formula	conventional cell volume (measured)
MnSb2Te4 (R-3m, hexagonal axes, 21 atoms per cell, room-temperature powder XRD)	637.7 Å³, or 30.36 Å³ per atom
BaTiO3 (R3m, hexagonal axes, Z = 3, diffraction)	192.6 Å³, or 12.84 Å³ per atom
KNO3 (Cmc21, Z = 16, 293 K, diffraction)	1278 Å³, or 15.98 Å³ per atom
TiSe2 (1T, normal (high-temperature) phase, P-3m1, Z = 1)	64.57 Å³, or 21.52 Å³ per atom